DFT results

With HSE06, we obtain for the point defect Sn_P in Al₂In₂PAs₃ (space group #115) (site fraction 1/4) (remark: doubtful: the k-mesh, or the interpolation on it, may be too coarse) a calculated largest energy gap near the Fermi level of 0.591 eV, a net spin magnetic moment per cell of 1 μ_B and a maximum local spin moment of 0.249 μ_B.

Calculations on gadolinium niobate (GdNbO₄) (space group #15) with DD-RSH-CAM yield a calculated largest energy gap near the Fermi level of 6.155 eV, a calculated E_LUMO − E_HOMO of 6.155 eV and a maximum local spin moment of 6.988 μ_B. In experiments on it, the optical gap is 4.93 eV (from a fit that allows for excitons, at an unstated temperature, by diffuse reflectance, on a powder).

With HSE06, we obtain for the point defect Br_O in SrBa₂SeO₆ (space group #225) (site fraction 1/24) a calculated largest energy gap near the Fermi level of 1.554 eV, a calculated E_LUMO − E_HOMO of 1.406 eV, a net spin magnetic moment per cell of 1 μ_B and a maximum local spin moment of 0.179 μ_B.

Calculations on the point defect Va_At⁰ (2-fold site) in HfAt₄ (space group #2) (supercell of 30 atoms) with HSE06+D3(BJ) yield a calculated largest energy gap near the Fermi level of 1.091 eV, a calculated E_LUMO − E_HOMO of 1.045 eV, a net spin magnetic moment per cell of 1 μ_B and a maximum local spin moment of 0.312 μ_B.

Calculations on the point defect Liᵢ⁰ in CrZnPO₅ (space group #2) (supercell of 32 atoms) with HSE06 yield a calculated largest energy gap near the Fermi level of 1.510 eV, a calculated E_LUMO − E_HOMO of 0.565 eV, a net spin magnetic moment per cell of 1 μ_B and a maximum local spin moment of 3.207 μ_B.

Calculations on the point defect F_Cl in a sheet of CdClI (site fraction 1/12) with HISS yield a calculated largest energy gap near the Fermi level of 4.324 eV and a calculated E_LUMO − E_HOMO of 4.324 eV.

Calculations on the point defect Va_Se⁰ in W₂S₃Se (space group #156) (supercell of 24 atoms) with HSE06@PBE yield a calculated largest energy gap near the Fermi level of 0.987 eV and a calculated E_LUMO − E_HOMO of 0.987 eV.

Calculations on the point defect S_O (site 1 of 2) in ScY₃O₆ (space group #148) (dopant: S, 8.33%) with ωB97X yield a calculated largest energy gap near the Fermi level of 9.977 eV and a calculated E_LUMO − E_HOMO of 9.977 eV.

Calculations on the point defect Li_Ag in AgNCO (space group #11) (site fraction 1/8) with r²SCAN+D3(BJ)-ATM yield a calculated largest energy gap near the Fermi level of 3.426 eV and a calculated E_LUMO − E_HOMO of 3.426 eV.

Calculations on the point defect Ba_Cs in PdKCsH₄ (space group #119) (site fraction 1/4) with rVV10 yield a calculated largest energy gap near the Fermi level of 2.251 eV and a calculated E_LUMO − E_HOMO of 0.000 eV.

Calculations on In substituting for Al in Ca2Al2Se5 (space group P-3m1) (1 in 8) with HSE06+D3(BJ) yield a calculated largest energy gap near the Fermi level of 1.577 eV and a calculated E_LUMO − E_HOMO of 1.577 eV.

Calculations on the point defect Hᵢ⁰ in KCsSeF₆ (space group #149) (supercell of 27 atoms) with r2SCAN yield a calculated largest energy gap near the Fermi level of 3.121 eV and a calculated E_LUMO − E_HOMO of 3.121 eV.